{"formula": "YAlO3", "sg": "R32", "xc": "PBEsol", "lowest optical phonon frequency at Γ (imaginary shown as negative) [cm^-1]": 124.8, "mean high-frequency relative permittivity": 3.974, "lattice thermal conductivity (κxx + κyy + κzz)/3 at room temperature [W/m·K]": 3.106, "κph(300 K) perpendicular to the c axis [W/m·K]": 3.335, "c-axis component of the lattice thermal conductivity tensor at room temperature [W/m·K]": 2.649, "isotropic average of the lattice thermal conductivity tensor at room temperature in the absence of isotopic disorder [W/m·K]": 3.106, "lab value": "YAlO3 (orthorhombic distorted perovskite (Pbnm), Pnma): electronic permittivity = 3.625 (single crystal, along b, 300 K, spectroscopic ellipsometry); YAlO3 (orthorhombic, Pnma): thermal conductivity = 11 W/(m K) (single crystal, 300 K, undoped)"}